Simulation summary

Compound  Space group  lab value  Method  Result
rhombohedral YSF  R-3m  YSF (hexagonal β, P63/mmc): density 3.97 g/cm³ (X-ray density)  r²SCAN  shear modulus μ 36.9 GPa; tensile modulus 96.4 GPa; Poisson ratio (ν) 0.31; density ρ 3.97 g cm⁻³; bulk modulus 82.6 GPa; universal anisotropy index (5G_V/G$_R$ + K$_V$/K$_R$ − 6) 1.3
trigonal KAl(SeO$_4$)$_2$  P-3  -  r²SCAN  shear modulus μ 25.9 GPa; tensile modulus 59.4 GPa; Poisson ratio (ν) 0.15; density ρ 3.44 g cm⁻³; bulk modulus 22.9 GPa; universal anisotropy index (5G_V/G$_R$ + K$_V$/K$_R$ − 6) 2.2
belloite (Cu(OH)Cl)  -  bulk modulus 49.2 GPa (monoclinic Phase-I, powder, 300 K, high-pressure synchrotron XRD); Cu(OH)Cl (hexagonal): density 3.78 g/cm³  r2SCAN+rVV10  shear modulus μ 21.9 GPa; tensile modulus 57.4 GPa; Poisson ratio (ν) 0.31; density ρ 3.84 g cm⁻³; bulk modulus 50.1 GPa; universal anisotropy index (5G_V/G$_R$ + K$_V$/K$_R$ − 6) 1.2
AuCu3-type LaSn$_3$  -  Young's modulus 64 GPa (nanoindentation)  r²SCAN  shear modulus μ 28 GPa; tensile modulus 73 GPa